Calculated properties

Compound  Symmetry  Case  Theory  Remark  Result  experimental value
Pd1 Pt2 Si1  Cmcm, orthorhombic  -  r2SCAN meta-GGA  -  ε″ (interband, 0.5 eV) 47; ε″ (interband, 0.75 eV) 39; ε″ (interband, 1 eV) 29; ε″ (interband, 1.25 eV) 23; ε″ (interband, 1.5 eV) 20; ε″ (interband, 2 eV) 17  -
MnFe4Ga  P-1  -  r2SCAN meta-GGA  -  total magnetic moment per atom 2.3 Bohr magnetons per atom  -
Co2 Nb2 O7  C2/m, monoclinic  -  r²SCAN+U  -  number of electrons in occupied 3d states per Co atom 7.1; centroid of the occupied Co 3d PDOS (E_VBM = 0) -2.61 eV; number of electrons in occupied 4d states per Nb atom 2.6; centroid of the occupied Nb 4d PDOS (E_VBM = 0) -4.30 eV; number of electrons in occupied 2p states per O atom 4.9; centroid of the occupied O 2p PDOS (E_VBM = 0) -3.12 eV  -
B1 Ga7 N8  Cm, monoclinic  gallium-site thulium, 4b position, fractional coordinates 0.34, 0.24, 0.17, optimal growth conditions for forming the defect  r²SCAN with HSE06 band edges  further charges may be stable  formation energy (E_F = E_g/2) 1.54 eV  -
C14H12BrClOS  P1, triclinic  -  r²SCAN+rVV10  -  band-gap shift per unit pressure -20.3 meV/GPa; theoretical derivative of the band gap with respect to ln V 0.22 eV; theoretical volume deformation potential of the minimum direct band gap -0.17 eV; bulk modulus B 10.9 GPa  -
As1 La1 Se1  Pnma, orthorhombic  -  HSE06 hybrid DFT  -  theoretical band gap E_g 0.9 eV  -
Pt8 Ti1  I4/mmm, tetragonal  neutral platinum vacancy, Wyckoff site 8h, x = 0.34, y = 0.34, z = 0, platinum-rich growth  r2SCAN meta-GGA  -  unrelaxed formation energy E_f 1.33 eV; net magnetic moment change Δμ 0.0 Bohr magnetons  -
In6 O12 Sb1  R-3, rhombohedral  -  r2SCAN meta-GGA  -  total magnetic moment per atom 0.1 Bohr magnetons per atom  -
B4 MgO  -  -  DFT (PBEsol)  -  mass density 2.828 g/cm³; average nearest-neighbor distance 1.974 Å; unit-cell parameter a 3.301 Å; c-axis lattice parameter 5.016 Å; average Mg-site bond length (4 nearest neighbors) 1.979 Å  MgO (Fm-3m): density 3.58 g/cm³ (Irtran 5)
Mn5 O16 Ti3  Cm, monoclinic  -  r²SCAN+U  -  electron effective mass 3.00 m₀  -
O3 Sr2 Zn1  Pnma, orthorhombic  (100) in-plane biaxial strain of +2%  HSE06 hybrid DFT  -  theoretical direct band gap 4.135 eV  -
Cu2 Pa1 Rb2 Se4  C2/m, monoclinic  -  r²SCAN+rVV10  -  electron DOS mass m_de 2.2 m₀; effective DOS N_c (T = 300 K) 8.2e+19 per cm³; ΔE to next CB (same spin) 0.21 eV; m*_DOS,h 21 m₀; effective density of states in the valence band at room temperature 2.4e+21 per cm³; ΔE to next VB (same spin) 0.53 eV  -
Fe8 O9  P-1, triclinic  -  Boltzmann equation in r²SCAN+U  without scattering by spins  lattice thermal conductivity anisotropy κ_max/κ_min at room temperature (r2SCAN+U, BTE) 1.17; smallest principal value of the lattice thermal conductivity tensor at room temperature from the Boltzmann transport equation with r²SCAN+U 3.77 W/m-K; average lattice thermal conductivity at room temperature (r2SCAN+U) 4.10 W/m-K  -
α-Zn2V2O7  -  -  r²SCAN+rVV10  -  average volume per atom 13 Å^3/atom  Zn2V2O7 (C2/m): volume 12.71 Å³/atom (diffraction)
Bi3 Ca5 F1  I4/mcm, tetragonal  absolute temperature 600 K  r²SCAN+rVV10  -  frequency below which phonons contribute 50% of κ_L in 100 nm grains 35 1/cm; frequency below which phonons contribute 90% of κ_L in 100 nm grains 157 1/cm  -
Rh5 Ta4 Zn1  P4/mmm, tetragonal  -  r2SCAN meta-GGA  -  Drude plasma energy ħΩ_p 6.14 eV; v_F,rms 5.49 ×10⁵ m/s; ρ_0λ product 7.61 ×10⁻¹⁶ Ω m²; lowest plasma frequency ω_p 5.28 eV; ħω_p (max) 6.53 eV; ρ_0λ along the best axis 6.59 ×10⁻¹⁶ Ω m²  -
Cr1 Mo1 Ti2  Fm-3m, cubic  -  DFT-LDA  not the ground state; doubtful: it includes the strain energy of another functional's geometry  formation enthalpy 0.1 eV per atom  -
Ta3Ru4Zn  R-3m  -  N12  -  N(E) within ~0.2 eV of E_F 0.559 states/eV per atom  -
RbKAgF6  Cm  -  r2SCAN meta-GGA  -  max. phonon frequency 609 1/cm; highest LO phonon frequency at Γ 606 1/cm; average phonon frequency 215 1/cm; first-moment Debye temperature 413 K; maximum phonon gap width Δω_max 62 1/cm; energy of zero-point lattice vibrations 40.0 meV/atom  -
Li3CuF6  R3  -  PBEsol+U+D3(BJ)  -  total magnetic moment per atom 0.2 Bohr magnetons per atom  -
Ni8Ge2P  Immm  -  r2SCAN meta-GGA  -  width of the photon-energy range with hyperbolic dispersion 0.00 eV; mean ε2 over 800–2500 nm (interband only, no Drude term) 42  -
Al2 O3  P2_1/c, monoclinic  -  r2SCAN meta-GGA  -  energy above hull (E_hull) 93 meV/atom; E_coh 6.36 eV per atom; mass density 3.55 g/cm³  Al2 O3 (phase not stated): cohesive energy 3076 kJ/mol (298 K, enthalpy of atomisation at 298.15 K), density 4 g/cm³ (fibre)
Ca5 Ga19 Si1  I4, tetragonal  (100)-oriented surface  r2SCAN meta-GGA  -  surface energy σ 0.8 J/m²  -
La2 O4 Zn1  I4/mmm, tetragonal  -  r2SCAN meta-GGA  -  lowest q = 0 optical phonon frequency ν_opt (minus sign if imaginary) 122.0 1/cm  -
non-crystalline Si0.74Al0.26O1.654N0.144  -  -  r²SCAN+rVV10  a learned potential made the glass  harmonic specific heat at 500 K 0.979 J g⁻¹ K⁻¹; harmonic specific heat at 600 K 1.04 J g⁻¹ K⁻¹  -
NbCo2  P63/mmc  -1.5% uniaxial strain along [0001], other dimensions held  DFT (PBEsol)  -  average nearest-neighbor distance 2.460 Å; smallest first-neighbour distance of cobalt 2.327 Å; longest Co–neighbour distance in the first coordination sphere 2.385 Å  -
Ti5WMn4  P4/mmm  -  r2SCAN meta-GGA  -  normalized volume derivative of the magnetic moment, (V/M)(dM/dV) 2.04  -
Co1 Si2 Y2  C2/m, monoclinic  -  r2SCAN meta-GGA  -  shear modulus μ 69.5 GPa; Young modulus 169 GPa; Poisson coefficient 0.22; mass density 5.15 g/cm³; bulk modulus B 98.5 GPa; universal anisotropy index A^U 0.19  -
Ba2 In1 Rh3 Sn4  P-4m2, tetragonal  -  r2SCAN meta-GGA  -  L* value 78; a* 4; yellowness (b*) 14; CIELAB chroma C* 14  -
InF3  R-3c  -  r2SCAN meta-GGA  -  electron polaron coupling constant α 3.73; electron-polaron binding energy E_b 167 meV; polaron-renormalized electron effective mass 1.2 m₀; Fröhlich coupling constant α for holes 9.65; effective LO phonon energy ħω_LO 43 meV  -
beta-SrSi2  -  -  r²SCAN + spin-orbit coupling  The undoped crystal's own electrons and holes change the coefficient by 10 μV/K or more up to 10²¹ per cm³ at 300 K, up to 10²¹ at 600 K and up to 10²¹ at 900 K, and the second set's often at heavier doping and lower temperature too. Those values, of which some even have their sign reversed, hang on the overlap, and on giving electrons and holes the same relaxation time. r2SCAN can close a real gap. HSE06 gives these bands no gap  undoped electrical conductivity over relaxation time at room temperature 270 ×10¹⁸ per Ω m s; undoped electrical conductivity over relaxation time at 600 K 270 ×10¹⁸ per Ω m s; undoped electrical conductivity over relaxation time at 900 K 270 ×10¹⁸ per Ω m s  -
Ba1 Ga2 H2  P-3m1, trigonal  -  r2SCAN meta-GGA  -  modulus of the gallium nuclear quadrupole coupling e²Qq/h 11.1 MHz; highest nuclear quadrupole resonance frequency of gallium 5.55 MHz; electric field gradient (EFG) V_zz at hydrogen nuclei 0.62 ×10²¹ V/m²; (V_xx − V_yy)/V_zz at the H site 0.00; modulus of the hydrogen nuclear quadrupole coupling e²Qq/h 0.043 MHz; highest nuclear quadrupole resonance frequency of hydrogen 0.032 MHz  -